{"compound": "CoRu3", "space_group": "P-6m2, hexagonal", "method": "r2SCAN meta-GGA", "zero-point volume expansion [% of volume]": 0.37, "300 K volume [Å³ per atom]": 13.05, "crystal density (300 K) [g cm⁻³]": 11.52, "bulk modulus K0 in the static approximation [GPa]": 288, "bulk modulus (0 K) [GPa]": 284, "bulk modulus (300 K) [GPa]": 278}
{"compound": "B2 YIr", "space_group": "Pm-3m, cubic", "measured": "volume = 19.65 Å³/atom (diffraction)", "method": "r2SCAN meta-GGA", "zero-point volume expansion [% of volume]": 0.23, "300 K volume [Å³ per atom]": 20.10, "crystal density (300 K) [g cm⁻³]": 11.61, "bulk modulus K0 in the static approximation [GPa]": 138, "bulk modulus (0 K) [GPa]": 137, "bulk modulus (300 K) [GPa]": 134}